{"formula": "NiGe₃P₄", "sg": "I-42m", "case": "T = 600 K", "xc": "r²SCAN", "lattice thermal conductivity (a) [W/(m K)]": 24, "lattice thermal conductivity (b) [W/(m K)]": 24, "lattice thermal conductivity (c) [W/(m K)]": 21}
{"formula": "double perovskite Ca₂CoTeO₆", "case": "T = 600 K", "xc": "r²SCAN+U", "lattice thermal conductivity [W/(m K)]": 2.7, "isotopically pure lattice thermal conductivity [W/(m K)]": 2.7, "lattice thermal conductivity in 100 nm grains [W/(m K)]": 2.4, "lattice thermal diffusivity [mm²/s]": 0.84, "isochoric heat capacity [MJ/(m³ K)]": 3.27, "heat capacity weighted anharmonic linewidth percent of frequency": 4.9}
{"formula": "monoclinic wolframite-type CuWO₄", "case": "T = 300 K", "xc": "r²SCAN", "lattice thermal conductivity [W/(m K)]": 7.2, "isotopically pure lattice thermal conductivity [W/(m K)]": 7.3, "lattice thermal conductivity in 100 nm grains [W/(m K)]": 4.9, "lattice thermal diffusivity [mm²/s]": 2.5, "isochoric heat capacity [MJ/(m³ K)]": 2.84, "heat capacity weighted anharmonic linewidth percent of frequency": 1.8}
{"formula": "Ba₃Mg₂Cu₂P₄", "sg": "P-3m1", "case": "T = 600 K", "xc": "r²SCAN", "lattice thermal conductivity [W/(m K)]": 1.3, "isotopically pure lattice thermal conductivity [W/(m K)]": 1.3, "lattice thermal conductivity in 100 nm grains [W/(m K)]": 1.1, "lattice thermal diffusivity [mm²/s]": 0.79, "isochoric heat capacity [MJ/(m³ K)]": 1.69, "heat capacity weighted anharmonic linewidth percent of frequency": 5.6}
{"formula": "VO", "sg": "Pmmn", "case": "T = 300 K", "xc": "r²SCAN+U", "lattice thermal conductivity (a) [W/(m K)]": 74, "lattice thermal conductivity (b) [W/(m K)]": 62, "lattice thermal conductivity (c) [W/(m K)]": 56}
{"formula": "double perovskite Y₂NiMnO₆", "case": "T = 300 K", "xc": "r²SCAN+U", "lattice thermal conductivity (a) [W/(m K)]": 7.3, "lattice thermal conductivity (b) [W/(m K)]": 7.2, "lattice thermal conductivity (c) [W/(m K)]": 7.6}
{"formula": "LaScGe₂O₇", "sg": "C2", "case": "T = 300 K", "xc": "r²SCAN", "lattice thermal conductivity [W/(m K)]": 3.7, "isotopically pure lattice thermal conductivity [W/(m K)]": 3.8, "lattice thermal conductivity in 100 nm grains [W/(m K)]": 2.8, "lattice thermal diffusivity [mm²/s]": 1.7, "isochoric heat capacity [MJ/(m³ K)]": 2.26, "heat capacity weighted anharmonic linewidth percent of frequency": 2.3}
{"formula": "Sc11Ge10", "sg": "I4/mmm", "case": "at 300 K", "xc": "r²SCAN", "remark": "metallic, and in good metals electrons carry most of the heat; the lattice part leaves out scattering by electrons, so may be too high", "lattice thermal conductivity (a) [W/(m K)]": 2.3, "lattice thermal conductivity (b) [W/(m K)]": 2.3, "lattice thermal conductivity (c) [W/(m K)]": 1.7}
{"formula": "La₂Mo₃O₁₂", "sg": "C2/c", "case": "T = 600 K", "xc": "r²SCAN", "lattice thermal conductivity [W/(m K)]": 1.1, "isotopically pure lattice thermal conductivity [W/(m K)]": 1.1, "lattice thermal conductivity in 100 nm grains [W/(m K)]": 1.0, "lattice thermal diffusivity [mm²/s]": 0.42, "isochoric heat capacity [MJ/(m³ K)]": 2.49, "heat capacity weighted anharmonic linewidth percent of frequency": 7.3}
{"formula": "Ca₂ZrTiGe₂O₁₀", "sg": "P-1", "case": "T = 600 K", "xc": "r²SCAN", "lattice thermal conductivity (a) [W/(m K)]": 2.0, "lattice thermal conductivity (b) [W/(m K)]": 2.2, "lattice thermal conductivity (c) [W/(m K)]": 2.0}
{"formula": "CdGeN2", "sg": "Pna21", "case": "at 600 K", "xc": "r²SCAN", "lattice thermal conductivity [W/(m K)]": 11, "isotopically pure lattice thermal conductivity [W/(m K)]": 11, "lattice thermal conductivity in 100 nm grains [W/(m K)]": 4.6, "lattice thermal diffusivity [mm²/s]": 3.9, "isochoric heat capacity [MJ/(m³ K)]": 2.88, "heat capacity weighted anharmonic linewidth percent of frequency": 1.7}
{"formula": "KMgP", "sg": "P4/nmm", "case": "T = 600 K", "xc": "r²SCAN", "lattice thermal conductivity [W/(m K)]": 2.2, "isotopically pure lattice thermal conductivity [W/(m K)]": 2.3, "lattice thermal conductivity in 100 nm grains [W/(m K)]": 1.9, "lattice thermal diffusivity [mm²/s]": 1.4, "isochoric heat capacity [MJ/(m³ K)]": 1.63, "heat capacity weighted anharmonic linewidth percent of frequency": 3.3}
{"formula": "FeB2", "sg": "Pnma", "case": "at 600 K", "xc": "r²SCAN", "lattice thermal conductivity [W/(m K)]": 22, "isotopically pure lattice thermal conductivity [W/(m K)]": 22, "lattice thermal conductivity in 100 nm grains [W/(m K)]": 15, "lattice thermal diffusivity [mm²/s]": 4.2, "isochoric heat capacity [MJ/(m³ K)]": 5.14, "heat capacity weighted anharmonic linewidth percent of frequency": 1.1}
{"formula": "LiEuPS₄", "sg": "I4₁/acd", "case": "T = 300 K", "xc": "r²SCAN", "lattice thermal conductivity [W/(m K)]": 1.2, "isotopically pure lattice thermal conductivity [W/(m K)]": 1.2, "lattice thermal conductivity in 100 nm grains [W/(m K)]": 0.79, "lattice thermal diffusivity [mm²/s]": 0.80, "isochoric heat capacity [MJ/(m³ K)]": 1.53, "heat capacity weighted anharmonic linewidth percent of frequency": 3.4}
{"formula": "Nd₃CuSiS₇", "sg": "P6₃", "case": "T = 300 K", "xc": "r²SCAN", "lattice thermal conductivity (a) [W/(m K)]": 2.4, "lattice thermal conductivity (b) [W/(m K)]": 2.4, "lattice thermal conductivity (c) [W/(m K)]": 3.3}
{"formula": "MgPt₃O₆", "sg": "Cmmm", "case": "T = 300 K", "xc": "r²SCAN", "lattice thermal conductivity [W/(m K)]": 30, "isotopically pure lattice thermal conductivity [W/(m K)]": 31, "lattice thermal conductivity in 100 nm grains [W/(m K)]": 14, "lattice thermal diffusivity [mm²/s]": 11, "isochoric heat capacity [MJ/(m³ K)]": 2.67, "heat capacity weighted anharmonic linewidth percent of frequency": 0.96}
{"formula": "Cu₂SiSeS₂", "sg": "Imm2", "case": "T = 300 K", "xc": "r²SCAN", "lattice thermal conductivity [W/(m K)]": 4.9, "isotopically pure lattice thermal conductivity [W/(m K)]": 5.0, "lattice thermal conductivity in 100 nm grains [W/(m K)]": 2.3, "lattice thermal diffusivity [mm²/s]": 2.5, "isochoric heat capacity [MJ/(m³ K)]": 1.99, "heat capacity weighted anharmonic linewidth percent of frequency": 3.2}
{"formula": "GaAlP2", "sg": "P-4m2", "case": "at 300 K", "xc": "r²SCAN", "lattice thermal conductivity [W/(m K)]": 53, "isotopically pure lattice thermal conductivity [W/(m K)]": 54, "lattice thermal conductivity in 100 nm grains [W/(m K)]": 18, "lattice thermal diffusivity [mm²/s]": 31, "isochoric heat capacity [MJ/(m³ K)]": 1.72, "heat capacity weighted anharmonic linewidth percent of frequency": 0.44}
{"formula": "CaV₂O₆", "sg": "C2/m", "case": "T = 300 K", "xc": "r²SCAN", "lattice thermal conductivity (a) [W/(m K)]": 2.5, "lattice thermal conductivity (b) [W/(m K)]": 6.6, "lattice thermal conductivity (c) [W/(m K)]": 3.3}
{"formula": "rhodonite (MnSiO3)", "sg": "P-1", "case": "at 300 K", "xc": "r²SCAN+U", "lattice thermal conductivity (a) [W/(m K)]": 2.0, "lattice thermal conductivity (b) [W/(m K)]": 1.9, "lattice thermal conductivity (c) [W/(m K)]": 2.0}
{"formula": "Ba3SrCa2Te6", "sg": "C2/m", "case": "at 600 K", "xc": "r²SCAN+rVV10", "lattice thermal conductivity [W/(m K)]": 2.1, "isotopically pure lattice thermal conductivity [W/(m K)]": 2.1, "lattice thermal conductivity in 100 nm grains [W/(m K)]": 1.6, "lattice thermal diffusivity [mm²/s]": 1.9, "isochoric heat capacity [MJ/(m³ K)]": 1.08, "heat capacity weighted anharmonic linewidth percent of frequency": 3.6}
{"formula": "MgSeO₃·2H₂O", "sg": "P2₁/c", "case": "T = 300 K", "xc": "r²SCAN", "lattice thermal conductivity (b) [W/(m K)]": 2.5}
{"formula": "CaZr₂TeO₈", "sg": "Cmmm", "case": "T = 300 K", "xc": "r²SCAN", "lattice thermal conductivity (a) [W/(m K)]": 12, "lattice thermal conductivity (b) [W/(m K)]": 8.7, "lattice thermal conductivity (c) [W/(m K)]": 10}
{"formula": "hexagonal GaTe", "sg": "P6₃/mmc", "case": "T = 300 K", "xc": "r²SCAN+rVV10", "lattice thermal conductivity (a) [W/(m K)]": 18, "lattice thermal conductivity (b) [W/(m K)]": 18, "lattice thermal conductivity (c) [W/(m K)]": 1.8, "lab value": "GaTe (C2/m): thermal conductivity = 8 W/(m K) (single crystal, 300 K, laser flash)"}
{"formula": "NiCo(TeO₃)₂", "sg": "C2", "case": "T = 300 K", "xc": "r²SCAN+U", "lattice thermal conductivity [W/(m K)]": 2.7, "isotopically pure lattice thermal conductivity [W/(m K)]": 2.7, "lattice thermal conductivity in 100 nm grains [W/(m K)]": 2.0, "lattice thermal diffusivity [mm²/s]": 1.2, "isochoric heat capacity [MJ/(m³ K)]": 2.27, "heat capacity weighted anharmonic linewidth percent of frequency": 3.0}
{"formula": "CaGeSeO₆", "sg": "P-31c", "case": "T = 600 K", "xc": "r²SCAN", "lattice thermal conductivity (a) [W/(m K)]": 7.8, "lattice thermal conductivity (b) [W/(m K)]": 7.8, "lattice thermal conductivity (c) [W/(m K)]": 3.2}
{"formula": "FeOCl-type TiNI", "case": "T = 300 K", "xc": "r²SCAN+rVV10", "lattice thermal conductivity (a) [W/(m K)]": 13, "lattice thermal conductivity (b) [W/(m K)]": 14, "lattice thermal conductivity (c) [W/(m K)]": 1.5}
{"formula": "MnInCr₄S₈", "sg": "F-43m", "case": "T = 600 K", "xc": "r²SCAN", "remark": "metallic, and in good metals electrons carry most of the heat; the lattice part leaves out scattering by electrons, so may be too high", "lattice thermal conductivity [W/(m K)]": 4.6, "isotopically pure lattice thermal conductivity [W/(m K)]": 4.6, "lattice thermal conductivity in 100 nm grains [W/(m K)]": 2.9, "lattice thermal diffusivity [mm²/s]": 2.2, "isochoric heat capacity [MJ/(m³ K)]": 2.12, "heat capacity weighted anharmonic linewidth percent of frequency": 1.8}
{"formula": "Rb₃V₅O₁₄", "sg": "P31m", "case": "T = 300 K", "xc": "r²SCAN", "lattice thermal conductivity [W/(m K)]": 1.0, "isotopically pure lattice thermal conductivity [W/(m K)]": 1.0, "lattice thermal diffusivity [mm²/s]": 0.52, "isochoric heat capacity [MJ/(m³ K)]": 1.97}
{"formula": "Ga2Al2Sb2O9", "sg": "Pbam", "case": "at 600 K", "xc": "r²SCAN", "lattice thermal conductivity [W/(m K)]": 2.4, "isotopically pure lattice thermal conductivity [W/(m K)]": 2.4, "lattice thermal conductivity in 100 nm grains [W/(m K)]": 2.0, "lattice thermal diffusivity [mm²/s]": 0.78, "isochoric heat capacity [MJ/(m³ K)]": 3.11}
{"formula": "PtSn₃S₈", "sg": "R-3m", "case": "T = 300 K", "xc": "r²SCAN+rVV10", "lattice thermal conductivity [W/(m K)]": 14, "isotopically pure lattice thermal conductivity [W/(m K)]": 14, "lattice thermal conductivity in 100 nm grains [W/(m K)]": 7.0, "lattice thermal diffusivity [mm²/s]": 8.5, "isochoric heat capacity [MJ/(m³ K)]": 1.65, "heat capacity weighted anharmonic linewidth percent of frequency": 1.2}
{"formula": "BaAl2TeO6", "sg": "C2/c", "case": "at 300 K", "xc": "r²SCAN", "lattice thermal conductivity (a) [W/(m K)]": 3.9, "lattice thermal conductivity (b) [W/(m K)]": 2.9, "lattice thermal conductivity (c) [W/(m K)]": 4.0}